Simulation summary

Sn₃Pd₅Ba₂ (space group Ibam)
functional: r²SCAN
electric field gradient (EFG) Vzz at barium nuclei: -1.96 ×10²¹ V/m²
asymmetry parameter of the electric field gradient at Ba: 0.31
absolute value of the nuclear quadrupole coupling constant of barium: 11.2 MHz
maximum barium nuclear quadrupole resonance (NQR) frequency: 5.69 MHz

AlHgN₃O₆ (space group R3)
functional: PBEsol
V/N: 21.3 Å^3/atom

Ca2Sc4As3O2 (space group I4/mmm)
functional: r²SCAN
average interband ε₂ between 800 and 2500 nm: 11

InCe₃Na₃S₈ (space group R3̄m)
functional: r²SCAN+rVV10
5d orbital population per Ce atom (occupied states): 1.9
4f orbital population per Ce atom (occupied states): 1.1
band center ε_4f − EF of occupied Ce states: -0.67 eV
5s orbital population per In atom (occupied states): 0.9
band center ε_5s − EF of occupied In states: -6.35 eV
5p orbital population per In atom (occupied states): 1.5

sodium monouranate (space group Pccn)
functional: r²SCAN
formation energy from the elements: -2.78 eV per atom
experiment: formation enthalpy -1880 kJ/mol (at 298 K, by solution calorimetry)

Ti₇K₇SbTe₁₃ (space group P1)
functional: r²SCAN
rigidity modulus: 18 GPa
Young modulus: 47 GPa

FeMn₂I₆ (space group C2/m)
functional: r²SCAN+U+rVV10
ΔE_hull: 1 meV atom⁻¹
mass density: 5.12 g/cm^3
ΔEf with SOC: -0.690 eV per atom

RuNiSr₂O₆ (space group I4/m)
functional: r²SCAN+U
3d orbital population per Ni atom (occupied states): 8.1
band center ε_3d − EF of occupied Ni states: -3.20 eV
4d orbital population per Ru atom (occupied states): 5.4
band center ε_4d − EF of occupied Ru states: -4.92 eV
2p orbital population per O atom (occupied states): 5.0
band center ε_2p − EF of occupied O states: -2.85 eV

AgK₂RbO (space group P4/mmm)
functional: r²SCAN+rVV10
4p orbital population per Rb atom (occupied states): 6.0
band center ε_4p − E_VBM of occupied Rb states: -11.41 eV
3p orbital population per K atom (occupied states): 6.0
band center ε_3p − E_VBM of occupied K states: -14.09 eV
4d orbital population per Ag atom (occupied states): 10
band center ε_4d − E_VBM of occupied Ag states: -4.14 eV

LuRb₃P₂ (space group Ibam)
functional: r²SCAN+rVV10
average Rb Bader charge: 0.73 e
average Lu Bader charge: 1.69 e
average P Bader charge: -1.94 e

Co₂YP₂ (space group I4/mmm), -2.4% biaxial strain in the (100) plane, other dimensions held
functional: HSE06
lowest optical phonon frequency at Γ (imaginary shown as negative): 188.8 1/cm

PdCo₃O₆ (space group P2/m)
functional: r²SCAN
largest atomic magnetic moment: 2.52 Bohr magnetons
magnetization: 0.00 T
magnetic energy difference ΔE = E_other − EFM (lowest-energy other order): -54 meV per magnetic atom